Computed values

CdSiP2 (space group I-42d), Se substituting for Si, 1 in 8 by DFT-LDA -> calculated widest DOS gap near the Fermi level EF 0.505 eV, calculated E_LUMO − E_HOMO 0.505 eV [experiment: undoped CdSiP2 (chalcopyrite, I-42d): band gap = 2.2 eV (0 K)]
tetradymite-type Sb2SeTe2, Hg incorporated on the Sb sublattice (HgSb), site fraction 1/14 by vdW-DF2 -> calculated widest DOS gap near the Fermi level EF 0.278 eV, calculated E_LUMO − E_HOMO 0.000 eV [experiment: undoped Sb2SeTe2 (R-3m): band gap = 0.34 eV (296 K, optical transmission)]